Q: What does r²SCAN give for rhombohedral Ba6Y2W3O18 (R-3m) (remark: without LO-TO splitting)?
A: The maximum zone-center phonon frequency (no LO-TO splitting) is 849 1/cm.

Q: What does HSE give for Mg4IrCu (I422) (at 7.5 GPa) (remark: without LO-TO splitting)?
A: The maximum zone-center phonon frequency (no LO-TO splitting) is 340 1/cm.

Task: estimate the DFT-LDA result for cubic Ti3Pt (Pm-3n) (+2% biaxial strain in the (111) plane) (remark: without LO-TO splitting).
Answer: maximum zone-center phonon frequency (no LO-TO splitting) 315 1/cm

Task: estimate the r²SCAN result for orthorhombic Gd3NbO7 (Pnma) (remark: without LO-TO splitting).
Answer: maximum zone-center phonon frequency (no LO-TO splitting) 877 1/cm

Task: estimate the PET-OMat-S (machine-learned potential) result for tetragonal TiTaNb2N4 (P4mm) (remark: without LO-TO splitting).
Answer: maximum zone-center phonon frequency (no LO-TO splitting) 585 1/cm

Q: What does PET-OMat-S (machine-learned potential) give for TiCrAs2 (Pmc21) (remark: without LO-TO splitting)?
A: The maximum zone-center phonon frequency (no LO-TO splitting) is 303 1/cm.

Task: estimate the r²SCAN result for orthorhombic BaVO3Cl (Pnma) (remark: without LO-TO splitting).
Answer: maximum zone-center phonon frequency (no LO-TO splitting) 1003 1/cm

Task: estimate the r²SCAN result for hexagonal Sc2AsTe (P6_3/mmc) (-3% biaxial strain in the (0001) plane) (remark: without LO-TO splitting).
Answer: maximum zone-center phonon frequency (no LO-TO splitting) 276 1/cm

Q: What does MACE-MPA-0 (machine-learned potential) give for tetragonal Sc3Pt2Mg (P4/mmm) (remark: without LO-TO splitting)?
A: The maximum zone-center phonon frequency (no LO-TO splitting) is 245 1/cm.

Q: What does PET-OMAD-S (machine-learned potential) give for monoclinic Au8AgPb2 (C2/m) (remark: without LO-TO splitting)?
A: The maximum zone-center phonon frequency (no LO-TO splitting) is 159 1/cm.

Q: What does PET-OMat-S (machine-learned potential) give for orthorhombic VCo2 (Immm) (on the lattice of WCo2) (remark: without LO-TO splitting)?
A: The maximum zone-center phonon frequency (no LO-TO splitting) is 212 1/cm.

Task: estimate the HSE result for orthorhombic Ni2Cu2Sn3 (Amm2) (remark: without LO-TO splitting).
Answer: maximum zone-center phonon frequency (no LO-TO splitting) 223 1/cm

Q: What does r2SCAN+U give for tetragonal ferrous chromite (remark: without LO-TO splitting)?
A: The maximum zone-center phonon frequency (no LO-TO splitting) is 680 1/cm.
When FeCr2O4 (Fd-3m) is measured, the highest zone-centre phonon is 674 cm⁻¹ (single crystal, Raman).

Task: estimate the GGA-PBEsol result for monoclinic disilver carbonate (+1.5% biaxial strain in the (010) plane) (remark: without LO-TO splitting).
Answer: maximum zone-center phonon frequency (no LO-TO splitting) 1497 1/cm

Q: What does r²SCAN give for rhombohedral CaNi4O8 (R-3m) (+1% biaxial strain in the (0001) plane) (remark: without LO-TO splitting)?
A: The maximum zone-center phonon frequency (no LO-TO splitting) is 634 1/cm.

Task: estimate the GGA-PBEsol result for ScCo3B2 (P6/mmm) (+3% uniaxial strain along [11-20]) (remark: without LO-TO splitting).
Answer: maximum zone-center phonon frequency (no LO-TO splitting) 680 1/cm